{"compound": "SrTiIr intermetallic", "space_group": "P4/nmm, #129", "method": "r2SCAN meta-GGA", "3d-projected electron count per Ti site in the occupied bands": 2.8, "Ti 3d-band center vs. E_F (occupied states) [eV]": -2.59, "5d-projected electron count per Ir site in the occupied bands": 8.2, "Ir 5d-band center vs. E_F (occupied states) [eV]": -3.11}
{"compound": "potassium mercury phosphide K4HgP2", "space_group": "R-3m, #166", "system": "+1% biaxial strain in the (11-20) plane", "method": "GGA-PBEsol", "volume [Å3/atom]": 35.4, "observed": "unstrained K4HgP2 (R-3m): volume = 35.78 Å³/atom (diffraction)"}
{"compound": "C20H26CuN4O8", "space_group": "P-1, #2", "method": "r²SCAN+rVV10 shifted to the HSE06 gap", "589 nm refractive index for polarization 47° off the c-axis": 1.52, "index of refraction at 35° to the b-axis for a wavelength of 589 nm": 1.75, "n(589 nm) at 42° from the a axis": 2.06}
{"compound": "BaZrO3(110)/Y2Ti2O7(110) junction", "method": "r²SCAN+rVV10", "W_sep [J/m2]": 1.45, "smallest cross-interface atomic separation [Å]": 1.80, "interface dipole potential step ΔV [eV]": 0.465}
{"compound": "indium vanadate-V", "system": "point defect Bi_{In}, 1 in 4", "method": "DFT-LDA", "remark": "doubtful: it includes the strain energy of another functional's geometry", "substitution energy [eV]": 0.99}
{"compound": "magnesium zinc oxide MgZnO2", "space_group": "Pna21, #33", "system": "at 600 K", "method": "r2SCAN meta-GGA", "κ_L,a [W/(m·K)]": 11, "κ_ph ∥ b [W/(m·K)]": 10, "κ_L along c [W/(m·K)]": 12}
{"compound": "BaS3Te", "space_group": "Pnma, #62", "system": "holes", "method": "HSE06+SOC", "Seebeck coefficient α for a doping density of 1e+18/cm³ at 300 K [μV/K]": 612, "Seebeck coefficient α for a doping density of 1e+19/cm³ at 300 K [μV/K]": 414, "Seebeck coefficient α for a doping density of 1e+20/cm³ at 300 K [μV/K]": 227, "Seebeck coefficient α for a doping density of 1e+21/cm³ at 300 K [μV/K]": 77}
{"compound": "ScTa2Co9", "space_group": "R-3m", "method": "r2SCAN meta-GGA", "Sc 3d partial density of states at the Fermi level per eV per Sc atom": 0.66, "Ta 5d partial density of states at the Fermi level per eV per Ta atom": 0.89, "Co 3d partial density of states at the Fermi level per eV per Co atom": 0.96}
{"compound": "FeCoPt intermetallic", "space_group": "Imm2, #44", "method": "r2SCAN meta-GGA", "net magnetic moment μ [Bohr magnetons per atom]": 1.80}
{"compound": "phosphorus trioxide", "space_group": "P21, #4", "method": "r²SCAN+rVV10", "energy above the convex hull [meV/atom]": 165, "cohesive energy [eV atom⁻¹]": 4.78, "D_calc [g/cm³]": 2.61, "observed": "P2O3 (P21/m): cohesive energy = 4.5538 eV per atom (enthalpy of atomisation at 298.15 K), density = 2130 kg/m³ (298 K)"}
{"compound": "PaTiBr6", "space_group": "C2/m", "method": "r²SCAN+U+rVV10", "CBM effective mass [m_e]": 4.60}
{"compound": "BiGd4Ni2Si2", "space_group": "Pnma, #62", "method": "r2SCAN meta-GGA", "heat of formation [eV atom⁻¹]": -0.83}